DFT results

Formula; Space group; Case; Method; Remark; Result; measured
Na3VCl6; No. 5; -; r²SCAN+U+rVV10; -; "effective density of states for holes at room temperature 2.6e+20 cm⁻³; energy offset ΔE to the next same-spin valence band 0.04 eV; E_VBM − E_VBM(opposite spin) 0.94 eV"; -
monticellite (CaMgSiO4); -; -; HSE06+D3; -; incompressibility 116 GPa; bulk modulus = 113 GPa (monticellite, 300 K)
wurtzite ZnTe; P63mc; -1.5% uniaxial strain along [11-20]; TASK; -; calculated E_g^dir 2.596 eV; ZnTe (P63mc): band gap = 2.3 eV (nanostructure, micro-photoluminescence of single nanowires at room temperature)
KPb2NpBr8; No. 10; -; r²SCAN+rVV10; -; "effective density of states for holes at room temperature 6.7e+20 cm⁻³; energy offset ΔE to the next same-spin valence band 0.05 eV; E_VBM − E_VBM(opposite spin) 1.38 eV"; -
a-Si-Al-Zr-O (cation ratio Si:Al:Zr = 68:19:13); -; -; r²SCAN+rVV10; "a learned potential made the glass; the cells have voids"; density 2.69 g/cm^3; -
CaGe2VO6; No. 15; -; HSE06 hybrid DFT; -; highest V on-site moment magnitude within atom-centered spheres 2.23 μ_B; -
FeNiPtCu; No. 47; -; r2SCAN meta-GGA; -; "modulus of rigidity (G) 84 GPa; Young modulus 221 GPa"; -
KBaUCl6; No. 163; -; r²SCAN+U; -; "calculated minimum vertical gap between the valence and conduction bands 2.52 eV; calculated energy gap including spin-orbit interaction 2.28 eV"; -
Cr2GaC; No. 194; -; r2SCAN meta-GGA; -; "average Bader volume of Cr 9.8 Å^3; average Bader volume of Ga 17.8 Å^3; average Bader volume of C 10.1 Å^3"; -
galenobismutite (PbBi2S4); -; -; r²SCAN+rVV10; -; "average Bader volume of Pb 24.0 Å^3; average Bader volume of Bi 22.1 Å^3; average Bader volume of S 26.7 Å^3"; -
TbRhIn; No. 189; (0001) slab, top layer Rh2In3, then Tb3Rh; r2SCAN meta-GGA; -; work function φ 4.1 eV; -
Cu2SiSe3; No. 44; -; DFT (PBEsol); -; volume per atom 20 Å3/atom; -